DFT results

Formula	Space group	Case	Theory	Remark	Result	experiment
SiB6	Pm-3m	-	r²SCANh	-	volume 10.0 Å³/atom	volume = 10.06 Å³/atom (diffraction)
TaHS	P-3m1	-	r²SCAN+rVV10	-	reflectance (450 nm) 39 %; reflectance (550 nm) 37 %; reflectance (633 nm) 37 %; reflectance (650 nm) 37 %	-
Pr3RuO7	Amm2, no. 38	-	DFT (r2SCAN)	-	mean Bader charge (Pr) 2.22 e; mean Bader charge (Ru) 2.11 e; mean Bader charge (O) -1.25 e	-
ScAgGa	P-6m2, no. 187	-	PET-OMAD-S (machine-learned potential)	-	elastic constant C44 38.46 GPa; Poisson's ratio (Hill average) 0.280	-
chlorotrifluoromethane	Cmc21, no. 36	6 GPa	HSE06+D3	doubtful: two programs disagree under rVV10	shortest distance from C to its first shell of neighbours 1.330 Å; longest distance from C to its first shell of neighbours 1.331 Å; change in volume -26.89 %	-
NaCoPu2N4	Cmcm, no. 63	-	hybrid DFT (HSE06)	-	calculated least direct gap 0.27 eV	-
BaPdCuSn2	I-4m2, no. 119	-	DFT (r2SCAN)	-	states at the Fermi level 0.52 per eV per atom	-
Na4OBr2	I4/mmm	holes	r²SCAN+SOC	The holes are so heavy that they may hop rather than move in bands, which the calculation assumes	Seebeck coefficient at 900 K (doping 1e+18 per cm³) 868 μV/K; Seebeck coefficient at 900 K (doping 1e+19 per cm³) 669 μV/K; Seebeck coefficient at 900 K (doping 1e+20 per cm³) 471 μV/K; Seebeck coefficient at 900 K (doping 1e+21 per cm³) 271 μV/K	-
Ba3La4O9	R3, no. 146	(0001) surface plane	DFT (r2SCAN)	may be polar	surface energy 0.80 J/m2	-
Ti4Nb3Sn	P4/mmm, no. 123	-	DFT (r2SCAN)	-	electrons per atom (filled shells, Sn 5p) 3.1; band centre from the Fermi level (filled shells, Sn 5p) -3.13 eV	-
MnFe4Ga	P3m1, no. 156	-	DFT (r2SCAN)	-	formation energy 0.01 eV/atom	-
TaPt2Pd	Pmmn, no. 59	-	PBEsol+DMFT	-	largest lasting moment of a d shell in the paramagnet 0.005 μB; largest instantaneous moment of a d shell 0.787 μB; mass enhancement of the quasiparticles 1.012	-
Re3Si2Te6	P-31c, no. 163	-	DFT (PBEsol)	-	density of states within about 0.4 eV of the Fermi level 0.595 states/eV per atom	-
BaRuIrGe2	I-4m2, no. 119	-	DFT (r2SCAN)	-	colour CIELAB (L*) 71; colour CIELAB (a*) -2; colour CIELAB (b*) 2; colour CIELAB (C*) 3	-
K2CuCr2O8·2H2O	P-1, no. 2	-	r²SCAN+U	-	nearest neighbours (O–H) 0.99 Å; nearest neighbours (Cr–O) 1.61 Å; nearest neighbours (Cu–O) 1.95 Å; nearest neighbours (K–O) 2.68 Å	-
Ag2Fe2ZrO5	P1, no. 1	-	r²SCAN+U	-	density 6.05 g/cm³; energy above competing phases 245 meV/atom	-
PtSc6O12	R-3, no. 148	-	DFT (r2SCAN)	-	resistivity times mean free path along worst axis 191 ×10⁻¹⁶ Ω m²; spin polarisation of current -100 %	-
C15H12BF4N3O	P-1, no. 2	-	r²SCAN+rVV10	-	nearest neighbours (H–N) 1.03 Å; nearest neighbours (C–H) 1.08 Å; nearest neighbours (C–O) 1.25 Å; nearest neighbours (C–N) 1.32 Å; nearest neighbours (C–C) 1.37 Å; nearest neighbours (B–F) 1.39 Å	-
Ti3Mn3C	Fd-3m	-	DFT (r2SCAN)	-	density 5.62 g/cm³; cohesive energy 4.84 eV/atom; states at Fermi level 0.62 per eV per atom	-
Ca2MnO3(PO4)	Cm, no. 8	-	r²SCAN+U	-	volume 13.6 Å³/atom	-
Ga2Al2P3As	Pmm2, no. 25	-	DFT (PBEsol)	-	formation energy -0.45 eV/atom	-
Rb2PaSb2S6	C2/m, no. 12	-	r²SCAN+rVV10	-	net magnetic moment 0.09 μB/atom	-
Ag2SiS3	Cmc21, no. 36	free holes	HSE06+SOC	-	highest power factor over relaxation time (300 K) 7.1 ×10¹⁰ W/(m K² s); highest power factor over relaxation time (600 K) 17 ×10¹⁰ W/(m K² s); highest power factor over relaxation time (900 K) 30 ×10¹⁰ W/(m K² s)	-
La2Pt4ZnGa3	P-4m2, no. 115	-	DFT (r2SCAN)	-	calculated band gap 0.00 eV	-
La2Ir2Ga	C2/c, no. 15	(010) surface plane	DFT (r2SCAN)	-	work function 3.11 eV	-
BaCo2O4	I41/a, no. 88	-	DFT (r2SCAN)	-	net magnetic moment 0.00 μB/atom	-
Ca2MnPd3Ge4	P-4m2	-	DFT (r2SCAN)	-	volume 18.9 Å³/atom	-
interface between VSi2 and AlP (001)	-	-	DFT (r2SCAN)	-	interface energy 1.84 J/m²	-
SrPdPtAs2	P21/c, no. 14	(001) surface plane	r²SCAN+rVV10	-	work function 4.04 eV	-
La2Au3ZnGe4	P-4m2, no. 115	-	DFT (r2SCAN)	-	formation energy -0.63 eV/atom	-
americium oxybromide	-	yttrium substitutional on americium (Y_{Am}) in a sheet, doped with 12.5% yttrium	PBEsol+U	-	net spin moment of the cell 42 μB; largest spin moment on one atom 5.317 μB	-
InP2S6	R3, no. 146	-	r²SCAN+rVV10	metallic, and in good metals electrons carry most of the heat	bulk over shear modulus 1.88; longitudinal sound speed 3.65 km/s; transverse sound speed 2.03 km/s; mean sound speed 2.26 km/s; Debye temperature 238 K; minimum lattice thermal conductivity 0.54 W/(m K)	-